First-principles data

formula  space group  case  observed  method  remark  result
BaZnF4  Cmc21  F 1s core level  -  HSE06  -  electron binding energy with the valence band edge E_v taken as zero 679.67 eV
CdSO4·H2O  P21/c  interstitial H  -  HSE06  -  E(+/−) - E_VBM 4.37 eV; E_CBM - E(+/−) 1.26 eV
3R-molybdenum ditelluride  R3m, #160  N at the Te position (NTe), site 3a at 0 0 0.25, in the growth that favours it most  -  r²SCAN+rVV10 with HSE06 band edges  -  formation energy in the 0 charge state with the Fermi level at the valence band maximum 1.70 eV; formation energy in the -1 charge state with the Fermi level at the valence band maximum 1.98 eV
cubic ScN(100) with an orthorhombic AlGaN₂(010) [wurtzite (10-10)] overlayer  -  -  -  r²SCAN+rVV10  -  work of separation per unit area 1.21 J/m2; shortest distance across the interface 2.10 Å; interfacial dipole energy 1.01 eV
trigonal YNiPuO₆  P3̄1c, #163  -  -  HSE06  -  theoretical direct gap E_g^dir 2.68 eV
SrYGa2As3  P3m1  (11-20) surface  -  r²SCAN  on (11−20), with the saddle 0.45 eV below the gas  NH₃ dissociation barrier starting from the gas-phase molecule at the r2SCAN level 0.00 eV
orthorhombic NiZrN₂  Cmcm, #63  -  -  r²SCAN  the magnetic order is undecided  magnetic moment per atom 0.03 Bohr magnetons per atom
CuAlBr4  P-42c  Be on Al's site, in equilibrium with the phases into which the crystal would decompose  -  r²SCAN+rVV10 with HSE06 band edges  further charges may be stable  formation energy in the -1 charge state with the Fermi level at the valence band maximum 1.96 eV
cubic BaYB₁₂  Fm3̄m, #225  -  -  r²SCAN  -  volume-normalised absorption cross-section of a small spherical particle in water over 400–700 nm 5.0 μm²/μm³; volume-normalised absorption cross-section of a small spherical particle in water over 700–1350 nm 21 μm²/μm³
Te-Sb-Sn glass (20 at.% Sb and 5 at.% Sn, balance Te)  -  -  -  r²SCAN+rVV10  a learned potential made the glass  mass per unit volume 5.877 g/cc; Young's modulus E 21.9 GPa; average CN 2.61; bond length (mean) 2.902 Å; formation energy 0.0237 eV atom⁻¹
(Al₀.₉₃₇₅Sc₀.₀₆₂₅)₂O₃  R3̄c, #167  configurationally random alloy  -  r²SCAN  -  E_form -3.32 eV atom⁻¹
orthorhombic In₄Se₃S  Pmm2, #25  Ge at the In position (GeIn) (site 4 of 4), 1 in 16  -  rVV10  doubtful: the moment doesn't fit the electron count, so bands are partly filled on this k-mesh  total magnetic moment per cell 0.743 Bohr magnetons; largest atomic spin magnetic moment 0.081 Bohr magnetons
tellurite (tellurium dioxide)  -  Cl at the O position (ClO), site 8c at 0.21 0.08 0.67  -  r²SCAN+rVV10 with HSE06 band edges  -  E(+/−) - E_VBM 2.65 eV; E_CBM - E(+/−) 0.64 eV
Ag3SnTe3  R-3  -  -  r²SCAN+rVV10  -  N(E_F) including spin-orbit coupling 0.27 per eV per atom
orthorhombic bismuth metasilicate  Cmc2₁, #36  -1.5% biaxial strain in the (100) plane  -  GGA-PBEsol  -  lowest optical phonon frequency at Γ (imaginary shown as negative) 61.00 cm^-1; mean high-frequency relative permittivity 5.055; long-wavelength index of refraction (isotropic average) 2.248
orthorhombic lithium metaborate  Pca2₁, #29  -  LiBO2 (P21/c): volume = 9.26 Å³/atom (diffraction)  r²SCAN  -  volume 7.2 A^3/atom
Ta2Ni9Au  P4/mmm  -  -  r²SCAN  -  magnetisation μ_0M 0.010 T; spin polarization at the Fermi level -9 %
trigonal K₆OTe₂  P3̄m1, #164  -  -  r²SCAN+rVV10 shifted to the HSE06 gap  -  refractive index extrapolated to infinite wavelength 1.93; electronic contribution to the dielectric constant 3.74; index of refraction n for 589 nm light 2.04; long-wavelength birefringence 0.024; optical birefringence at 589 nm 0.033; E_onset (direct absorption, α = 1/μm) 2.71 eV
monoclinic Ni₃IrSb₈  P2/m, #10  -  -  r²SCAN  -  bulk modulus K 102 GPa
tetragonal Ag₄Ga₃AlTe₈  P4̄, #81  H interstitial (Hᵢ)  -  r²SCAN+rVV10, against HSE06's band edges  -  depth of the donor charge transition level from the CBM 0.72 eV; acceptor transition level relative to the valence band maximum 0.70 eV; deepest defect level measured from the nearest band edge 0.70 eV; formation energy of interstitial H⁺ with the Fermi level at the valence band maximum 1.20 eV
chalcopyrite zinc tin arsenide  I4̄2d, #122  -  volume = 25.04 Å³/atom (diffraction)  PET-OMat-S (machine-learned potential)  -  volume 26.3 A^3/atom
MgCd2S3  Imm2  In on Cd's site  -  HSE06  further charges may be stable  E(+/0) - E_VBM 2.73 eV; E_CBM - E(+/0) 0.05 eV
Sr2PtCl8  C2/m  -  -  r²SCAN+rVV10  -  E_form -1.85 eV atom⁻¹
rhombohedral Ru₃NiGa₄  R3̄m, #166  on the lattice of Ru3PtGa4  -  r²SCAN  -  average distance from each atom to its closest neighbor 2.575 Å; average distance from the Ni site to its 14 nearest neighbors 2.766 Å
Sr2Au3ZnIn4  P-4m2  -  -  r²SCAN  -  unscreened Drude ħω_p 5.51 eV; minimum principal-axis bare plasma energy ħω_p,min 4.94 eV; ħω of the lowest plasmon 10.69 eV; −Re(ε)/Im(ε) at a wavelength of 633 nm 0.75; solar absorptance α_s (opaque) 32 %; luminous transmittance of a 10 nm thick film 31 %
Ga2Te2Se  Cc  -  -  r²SCAN + SOC  -  intrinsic Seebeck coefficient at 600 K with DOS scattering -504 uV/K; intrinsic Seebeck coefficient at 900 K with DOS scattering -224 uV/K
Sr6SeS5  C2/m  Sr vacancy, site 8j at 0.25 0.33 0.75, in the growth that favours it most  -  r²SCAN+rVV10 with HSE06 band edges  -  formation energy in the -2 charge state with the Fermi level at the valence band maximum 4.80 eV
alpha-terbium(III) sulfide  -  F at the S position (FS), site 4c at 0.27 0.25 0.2  -  DD-RSH-CAM  4f levels left out  E(+/0) - E_VBM 1.47 eV; E_CBM - E(+/0) 0.02 eV
trigonal CsNaNpBr₆  P3̄1c, #163  -  -  r²SCAN+U  -  hull distance 20 meV per atom; crystal density 3.73 g/cc
Sr2Nb2O7  Cmc21  -  -  r²SCAN  -  elastic stiffness constant C11 302 GPa; elastic stiffness constant C12 58.8 GPa; elastic stiffness constant C13 121 GPa; elastic stiffness constant C22 130 GPa; elastic stiffness constant C23 49.4 GPa; elastic stiffness constant C33 189 GPa
A15 triniobium aluminide  Pm3̄n, #223  (2 1 1) slab  -  r²SCAN  -  γ_surf 2.12 J/m2
monoclinic Cs₃Ge₂S₄  C2/c, #15  -  -  HSE06  -  theoretical E_g 0.00 eV